Values from experiment

composition & method & unit-cell volume [Å³] \\
\hline
PuPt3 (AuCu3 type, Pm-3m, 4 atoms per cell) & experiment & 69 \\
MoNCl3 (P-1, 20 atoms per cell, diffraction) & experiment & 490 \\
C5H5Cl3CuN (P-1, 30 atoms per cell, 293 K, diffraction) & experiment & 378 \\
SmSi2Ni2 (I4/mmm, Z = 2, diffraction) & experiment & 153 \\
Cs2TeCl6 (Fm-3m, Z = 4, diffraction) & experiment & 1140 \\
Fe3PO7 (R3m, hexagonal axes, Z = 3, powder, 295 K, synchrotron X-ray diffraction) & experiment & 381 \\
MoS2 (molybdenite, C7, P63/mmc, Z = 2) & experiment & 106 \\
PbMoO4 (I41/a, Z = 4) & experiment & 354 \\
C2SN2 (Pbca, Z = 8, diffraction) & experiment & 755 \\
Pt (face-centered cubic, Fm-3m, 4 atoms per cell) & experiment & 60 \\
SrZnSe2O6 (P21/c, 40 atoms per cell, 293 K, diffraction) & experiment & 621 \\
CaCO3 (calcite I, R-3c, hexagonal axes, 30 atoms per cell, 300 K, hexagonal setting, energy-dispersive powder XRD) & experiment & 368 \\
Ba2SrV2O8 (alloy, R-3m, hexagonal axes, 39 atoms per cell, powder X-ray diffraction) & experiment & 596 \\
N2H12ZnC6O8S3 (P21, Z = 2, 291 K, diffraction) & experiment & 665 \\
Mn3Al2Si3O12 (Ia-3d, Z = 8, 348 K, diffraction) & experiment & 1570 \\
SnRh (P213, 8 atoms per cell, diffraction) & experiment & 135 \\